Simulation summary

C15 Pd$_2$Ca (space group Fd$\bar{3}$m)
functional: DFT-PBE
mass density: 7.25 g/cm³
energy above the lowest-energy combination of other phases: -105 meV/atom
cohesive energy: 3.81 eV atom⁻¹
N(E$_F$): 0.66 per eV per atom

2H-zinc(II) sulfide
functional: DFT-PBEsol
remark: without LO-TO splitting
highest optical phonon frequency at Γ: 339 cm^-1
measured: ZnS (F-43m): highest zone-centre phonon = 277 cm⁻¹ (Raman scattering at room temperature)

TaTlSe$_2$ (space group P$\bar{6}$m2)
functional: r²SCAN+rVV10
spectral width of the transparent region above the lowest plasmon frequency: 0.00 eV
bandwidth of hyperbolic dispersion: 0.16 eV
metric chroma (C*): 2
CIE L*: 62
redness (a*): 2
colour coordinate b*: 0.00

C$_3$H$_3$O$_2$Br (space group Cmc2$_1$)
functional: r²SCAN+D4
atomic volume: 11.9 A^3/atom
measured: volume = 12.60 Å³/atom (291 K, diffraction)

GaAl3Sb2As2 (space group P-4m2)
functional: PBE0@PBE
computed lowest direct bandgap: 2.147 eV

Bi$_2$ScLi$_3$ (space group I$\bar{4}$2d)
functional: DFT-r2SCAN
net spin moment: 0.00 μB/atom

Tl2Te3 (space group Cc)
functional: r²SCAN+rVV10
frequency of the lowest Γ-point optical mode: 17 cm^-1
highest Γ-point phonon frequency including LO–TO splitting: 153 cm^-1

SbB3O6 (space group C2)
functional: r²SCAN+rVV10
net spin moment: 0.00 μB/atom

VCrTe$_2$I (space group Pnma)
functional: r²SCAN+rVV10
energy by which FM order is favored over the best competing order: 11 meV per magnetic atom

NiCdFr$_2$F$_6$ (space group R$\bar{3}$m)
functional: r²SCAN+U
modulus of rigidity (G): 26 GPa
Young's modulus (Y): 67 GPa

Ga$_2$ZnPtLi$_2$ (space group P$\bar{3}$m1)
functional: DFT-r2SCAN
net spin moment: 0.00 μB/atom

B2 LaMg (space group Pm$\bar{3}$m), [001] axis strained uniaxially by +2%
functional: DFT (LDA)
lowest zone-centre optic mode frequency (negative when imaginary): 206.5 cm^-1